First-principles data

compound  symmetry  case  functional  result  lab value
rhombohedral strontium indium sulfide  R-3m  -  HSE  net magnetic moment μ 0.00 μ_B/atom  -
WC-type molybdenum phosphide  -  under biaxial strain of +1.5% in the (10-10) plane  r²SCAN  lowest q = 0 optical phonon frequency ν_opt (minus sign if imaginary) 381.4 cm^-1  -
trigonal bismuth uranate  P-3m1  -  r2SCAN+rVV10  frequency of the softest optical mode at the Brillouin-zone center 65 cm^-1; wavenumber of the highest vibrational mode at the Brillouin zone center with TO–LO splitting 704 cm^-1; average frequency ω_avg of the polar lattice vibrations 115 cm^-1  -
cubic Ti3Sb  Pm-3n  -  GGA-PBEsol  V/N 17.1 Å³/atom  volume = 17.76 Å³/atom (diffraction)
AlBN2  P-4m2  -1% biaxial strain in the (110) plane  optB88-vdW  V/N 8.1 Å³/atom  -
La3MgAlS7  P63  -  r²SCAN  mass per unit volume 4.13 g/cm3; decomposition energy ΔE_d (compound minus competing phases) -15 meV atom⁻¹; energy of cohesion 5.30 eV per atom  -
orthorhombic NaMnAsO4  Imma  -  r2SCAN+U  mass per unit volume 4.52 g/cm3; decomposition energy ΔE_d (compound minus competing phases) 71 meV atom⁻¹  -
monoclinic Y4AsO4Cl  P2/m  -  LDA  reciprocal of the direction-averaged inverse hole effective mass 0.662 m_0  -